Simulation summary

tetragonal Zn4Cu3Pd in I4/mmm, No. 139 / r2SCAN / hyperbolic window width 0.00 eV / mean imaginary part of the interband dielectric function from 800 to 2500 nm 40
trigonal Cd2BeTe3 in P3m1, No. 156 / PBEsol / volume per atom 30.0 Å3/atom
Rb2GdThO3N in Pm / an estimate of Ce³⁺'s light (r²SCAN+U ΔSCF and a learned potential's force constants, scaled to measurement) / predicted energy of the 5d–4f luminescence of Ce³⁺ 1.78 eV
monoclinic Ir2PtCoGe2Si6 in Pm, No. 6, -3% biaxial strain in the (001) plane, other dimensions held / HISS+SOC / calculated E_gap 0.00 eV
orthorhombic GaLaOSe2 in Aem2, No. 39 / HSE06 / volume per atom 21.7 Å3/atom
triclinic Na2SbAsSeS3 in P1, No. 1 / DD-r²SCANH with spin-orbit coupling / calculated E_gap 1.86 eV
Mg3FeO4 in Pm-3m / r2SCAN / density 4.250 g/cm3 / average nearest-neighbour interatomic distance 2.112 Å / a-axis lattice constant 4.223 Å / average distance from Fe to its 6 nearest neighbors 2.112 Å / average distance from Mg to its 6 nearest neighbors 2.112 Å
orthorhombic AlMnKF6 in Pnma, No. 62 / r²SCAN+U / E_f -3.44 eV atom⁻¹